Calculated properties

Crystal & Space group & System & Theory & Result & measured \\
\hline
tetragonal F$_{7}$Ni$_{2}$RbTl$_{2}$ & I4/mmm & - & r2SCAN+U & E_above_hull 0.0 meV/atom; ρ 6.75 g cm⁻³; formation enthalpy with spin-orbit coupling -2.301 eV per atom & - \\
monoclinic GeMoO$_{2}$ & C2/m & ε$_{biax}$ = -3% in the (010) plane & MGGAC & DOS within ~0.2 eV of E$_{F}$ 0.334 states/eV per atom; average Fermi velocity 6.464 10⁵ m/s & - \\
LaRu4Sb12 & Im-3 & - & r2SCAN0 & isotropic shear modulus 61.0 GPa; aggregate Young's modulus 156 GPa; Poisson coefficient ν in the isotropic approximation 0.277; stiffness matrix element C11 236 GPa; stiffness matrix element C12 56.5 GPa; stiffness matrix element C13 56.5 GPa & C11 167.6 GPa (single crystal, 77 K, ultrasound) \\
Cs3YF6 & P21/c & - & r2SCAN & electron m* at 17° relative to the a–b plane normal 0.48 m_0; conduction-band effective mass normal to that direction 0.51 m_0 & - \\
TiSi(001) on Co$_{2}$MnSn(111) & - & - & r2SCAN+rVV10 & work of separation 4.73 J/m²; d$_{min}$ (film–substrate) 2.14 Å; ΔΦ (TiSi relative to Co$_{2}$MnSn) -0.170 eV & - \\
Ca2Ti3O8 & C2/m & (31-1) surface & r2SCAN & surface energy σ 0.74 J/m² & - \\
monoclinic CuTe$_{5}$Y$_{6}$ & C2/m & - & r2SCAN+rVV10 & CIELAB lightness 57; a* 3; CIELAB b* (+ yellow, − blue) -1; C* value in CIELAB color space 3 & - \\
monoclinic indium pyrosilicate & C2/m & - & r2SCAN & ν of the strongest IR band 911 cm-1; intensity of the strongest IR band 2039 km/mol; summed IR intensity ΣI_IR 8504 km/mol; ω$_{LO}$,max 1214 cm-1 & - \\
monoclinic Al$_{7}$InN$_{8}$ & Cm & temperature: 300 K & r2SCAN & third-order anharmonic force in classically sampled thermal configurations as a percent of the harmonic force 12; 100 × τ$_{4ph}$⁻¹/τ$_{total}$⁻¹ for heat-carrying modes 2 & - \\
rhombohedral Ba$_{3}$La$_{4}$O$_{9}$ & R3 & lead replacing oxygen (Pb$_{O}$) & r2SCAN, against HSE06's band edges & donor transition level below the conduction band minimum 1.66 eV; acceptor level position above E$_{v}$ 3.25 eV; energy separation between the deepest defect level and the nearest band edge 2.10 eV; peak emission energy E$_{em}$ of the defect 1.05 eV; classical carrier capture barrier ΔE$_{b}$ 0.22 eV & - \\
MgSiAsP & Cc & electrons & r2SCAN with spin–orbit coupling & peak relaxation-time-normalized power factor at room temperature with S at least 100 μV K⁻¹ in absolute value 2.4 ×10¹⁰ W/(m K² s); peak relaxation-time-normalized power factor at 600 K with S at least 100 μV K⁻¹ in absolute value 11 ×10¹⁰ W/(m K² s); peak relaxation-time-normalized power factor at 900 K with S at least 100 μV K⁻¹ in absolute value 40 ×10¹⁰ W/(m K² s) & - \\
monoclinic MnS$_{6}$Ta$_{2}$ & C2/m & - & r2SCAN+rVV10 & m$_{e}$* along b 1.2 m_0; electron m* at 10° relative to the a–b plane normal 4.2 m_0; electron effective mass m$_{e}$* at 10° from a 33 m_0 & - \\